First-principles data

With r2SCAN+rVV10, harmonic, at constant volume, we obtain for BaCu2Al3 in Cmcm, no. 63 a harmonic heat capacity C_V at 298 K (r2SCAN) of 137.4 J/(mol K). Calculations on Mg4Pt2InGa in P-6m2, no. 187 with r2SCAN meta-GGA yield a hull distance of 34 meV/atom, a cohesion energy of 3.57 eV atom⁻¹, a total DOS at the Fermi energy of 0.30 per eV per atom, a bare electronic specific heat coefficient γ of 5.60 mJ/(mol K²), a volumetric mass density of 7.46 g/cm3 and a formation energy per atom including spin-orbit coupling of -0.627 eV atom⁻¹. Calculations on hexagonal molybdenum monophosphide (MoP) with PBEsol+DMFT yield an electronic heat capacity coefficient of 2.002 mJ/(mol K²). Experiment gives it a Sommerfeld coefficient of 2.38 mJ/(mol K²) (from the heat capacity, on a single crystal). With r2SCAN meta-GGA, we obtain for Ni3Te2 in R32, no. 155 a hull distance of 0.0 meV/atom, a cohesion energy of 3.86 eV atom⁻¹, a total DOS at the Fermi energy of 0.39 per eV per atom, a bare electronic specific heat coefficient γ of 4.60 mJ/(mol K²), a volumetric mass density of 8.14 g/cm3 and a formation energy per atom including spin-orbit coupling of -0.152 eV atom⁻¹. Calculations on manganese monoboride (MnB) in I41/amd, no. 141 with PBEsol+DMFT yield an electronic heat capacity coefficient of 23.30 mJ/(mol K²). In the lab, MnB (Pnma) shows a Sommerfeld coefficient of 5.48 mJ/(mol K²). Calculations on strontium iron molybdate (Sr2FeMoO6) in Fm-3m, no. 225 with r2SCAN meta-GGA yield a hull distance of 0.0 meV/atom, a cohesion energy of 5.68 eV atom⁻¹, a total DOS at the Fermi energy of 0.16 per eV per atom, a bare electronic specific heat coefficient γ of 3.8 mJ/(mol K²) and a volumetric mass density of 5.72 g/cm3. When Sr2FeMoO6 (I4/mmm) is measured, the Sommerfeld coefficient is 11.5 mJ/(mol K²) (roughly, from 0.45 to 3 K, from the heat capacity, on a polycrystal). When Sr2FeMoO6 (double perovskite, P4/mmm) is measured, the density is 5714 kg/m³, or 5.714 g/cm³. Calculations on ordered Sr0.75Ca0.25Mg2 in R3m, no. 160 with r2SCAN meta-GGA yield a hull distance of 7 meV/atom, a cohesion energy of 1.87 eV atom⁻¹, a total DOS at the Fermi energy of 0.75 per eV per atom, a bare electronic specific heat coefficient γ of 5.28 mJ/(mol K²) and a volumetric mass density of 2.24 g/cm3. With r2SCAN meta-GGA, we obtain for Y5Au2 in C2/c, no. 15 a hull distance of 29 meV/atom, a cohesion energy of 4.50 eV atom⁻¹, a total DOS at the Fermi energy of 0.83 per eV per atom, a bare electronic specific heat coefficient γ of 13.72 mJ/(mol K²), a volumetric mass density of 7.02 g/cm3 and a formation energy per atom including spin-orbit coupling of -0.610 eV atom⁻¹. With PBEsol+DMFT, we obtain for TaPd in P4/nmm, no. 129 (+1.5% biaxial strain in the (001) plane) an electronic heat capacity coefficient of 2.326 mJ/(mol K²). Calculations on SrScIn2 in P4/mmm, no. 123 with r2SCAN meta-GGA yield a hull distance of 197 meV/atom, a cohesion energy of 3.02 eV atom⁻¹, a total DOS at the Fermi energy of 0.38 per eV per atom, a bare electronic specific heat coefficient γ of 3.56 mJ/(mol K²) and a volumetric mass density of 5.54 g/cm3. With PBEsol+DMFT, we obtain for TiVAs in P4/nmm an electronic heat capacity coefficient of 6.261 mJ/(mol K²). Calculations on RuZn5 in Immm with r2SCAN meta-GGA yield a hull distance of 28 meV/atom, a cohesion energy of 2.41 eV atom⁻¹, a total DOS at the Fermi energy of 0.31 per eV per atom, a bare electronic specific heat coefficient γ of 4.32 mJ/(mol K²) and a volumetric mass density of 8.73 g/cm3. With PBEsol+DMFT, we obtain for ScCo2ZnGe2 in P-3m1, no. 164 an electronic heat capacity coefficient of 10.614 mJ/(mol K²). With r2SCAN+rVV10, we obtain for amorphous Sb29Se33S38 a vibrational contribution to the entropy at 300 K of 4.79 k_B per atom and a ZPVE of 29.0 meV/atom. Calculations on La2In3N5 in Pmn21, no. 31 with PET-MAD, harmonic, at constant volume, on a structure that the potential relaxed and DFT didn't yield a harmonic heat capacity at 298 K by a learned potential of 206 J/(mol K). With r2SCAN meta-GGA, we obtain for Mn3Ni4Al in I4/mmm, no. 139 a hull distance of 15 meV/atom, a cohesion energy of 4.37 eV atom⁻¹, a total DOS at the Fermi energy of 0.42 per eV per atom, a bare electronic specific heat coefficient γ of 7.92 mJ/(mol K²) and a volumetric mass density of 7.25 g/cm3. With r2SCAN meta-GGA, we obtain for Sc4CuZnGa2 in R-3m, no. 166 a hull distance of 7 meV/atom, a cohesion energy of 3.92 eV atom⁻¹, a total DOS at the Fermi energy of 0.66 per eV per atom, a bare electronic specific heat coefficient γ of 12.40 mJ/(mol K²) and a volumetric mass density of 5.12 g/cm3. With r2SCAN meta-GGA, we obtain for Sc6Mg5Zn in Cmmm, no. 65 a hull distance of 18 meV/atom, a cohesion energy of 2.93 eV atom⁻¹, a total DOS at the Fermi energy of 0.98 per eV per atom, a bare electronic specific heat coefficient γ of 27.8 mJ/(mol K²) and a volumetric mass density of 2.82 g/cm3. With r2SCAN meta-GGA, we obtain for SrMg9Zn2 in I41/amd a hull distance of 0.0 meV/atom, a cohesion energy of 1.77 eV atom⁻¹, a total DOS at the Fermi energy of 0.34 per eV per atom, a bare electronic specific heat coefficient γ of 9.5 mJ/(mol K²) and a volumetric mass density of 2.63 g/cm3. Calculations on NbNiAl in I4mm with r2SCAN meta-GGA yield a hull distance of 51 meV/atom, a cohesion energy of 5.34 eV atom⁻¹, a total DOS at the Fermi energy of 0.54 per eV per atom, a bare electronic specific heat coefficient γ of 3.78 mJ/(mol K²) and a volumetric mass density of 7.05 g/cm3. With r2SCAN+rVV10, we obtain for La4BiSb2As in P2/m, no. 10 a hull distance of 26 meV/atom, a cohesion energy of 5.03 eV atom⁻¹, a total DOS at the Fermi energy of 0.06 per eV per atom, a bare electronic specific heat coefficient γ of 1.20 mJ/(mol K²), a volumetric mass density of 6.64 g/cm3 and a formation energy per atom including spin-orbit coupling of -1.522 eV atom⁻¹. With r2SCAN meta-GGA, we obtain for La2Ir4InSn3 in P-4m2 a hull distance of 13 meV/atom, a cohesion energy of 5.50 eV atom⁻¹, a total DOS at the Fermi energy of 0.66 per eV per atom, a bare electronic specific heat coefficient γ of 15.6 mJ/(mol K²), a volumetric mass density of 11.5 g/cm3 and a formation energy per atom including spin-orbit coupling of -0.638 eV atom⁻¹. With PBEsol+DMFT, we obtain for HfPdGe in Cmc21, no. 36 an electronic heat capacity coefficient of 2.169 mJ/(mol K²). Calculations on Eu2YbTaO6 in C2/m, no. 12 with r2SCAN meta-GGA yield a hull distance of 18 meV/atom, a cohesion energy of 6.53 eV atom⁻¹, a total DOS at the Fermi energy of 1.17 per eV per atom, a bare electronic specific heat coefficient γ of 27.6 mJ/(mol K²), a volumetric mass density of 9.05 g/cm3 and a formation energy per atom including spin-orbit coupling of -3.398 eV atom⁻¹.